Calculated properties

| Compound | Space group | System | observed | Theory | Remark | Result |
|---|---|---|---|---|---|---|
| Pt2Ge3 | Pnma | - | - | r²SCAN | has imaginary modes | softest phonon mode frequency (negative if unstable) -36 cm^-1; phonon cutoff frequency 256 cm^-1 |
| CsAu | Pm-3m | - | - | r2SCAN+rVV10 | - | heat of formation -0.32 eV per atom |
| TmCuB5O10 | Ibam | - | - | r²SCAN | - | specific heat at constant volume at 298 K 0.537 J/(g K) |
| Pb3SnTe4 | Pm-3m | holes | - | HSE06 + spin-orbit coupling | - | peak τ-scaled power factor σS²/τ at 300 K 45 ×10¹⁰ W/(m K² s); peak τ-scaled power factor σS²/τ at 600 K 80 ×10¹⁰ W/(m K² s); peak τ-scaled power factor σS²/τ at 900 K 100 ×10¹⁰ W/(m K² s) |
| strontium zinc niobate (Sr3ZnNb2O9) | P-3m1 | - | - | r²SCAN | has imaginary modes | softest phonon mode frequency (negative if unstable) -143 cm^-1; phonon cutoff frequency 862 cm^-1; highest longitudinal-optic mode frequency at the Brillouin zone centre 849 cm^-1 |
| CsAgTe2 | C2/m | - | - | r2SCAN+rVV10 | - | shortest Te–Te bond length 2.81 angstrom; distance between the nearest silver and tellurium atoms 2.85 angstrom; distance between the nearest cesium and tellurium atoms 3.84 angstrom |
| BaHI (001) with a CaCl2 (010) overlayer | - | - | - | r2SCAN+rVV10 with HSE06 band edges | - | valence band step from the substrate to the film -2.47 eV; conduction band step from the substrate to the film 1.09 eV |
| LiGaS2 | I-42d | - | LiGaS2 (Pna21): band gap = 4.15 eV, density = 2.94 g/cm³ (calculated X-ray density); LiGaS2 (orthorhombic Pna21): band gap = 4.15 eV (single crystal, optical absorption) | r2SCANh | - | calculated smallest direct gap 3.50 eV; calculated energy gap including spin-orbit interaction 3.47 eV; mass per unit volume 2.87 g/cm3; decomposition energy (negative if stable) 59 meV atom⁻¹ |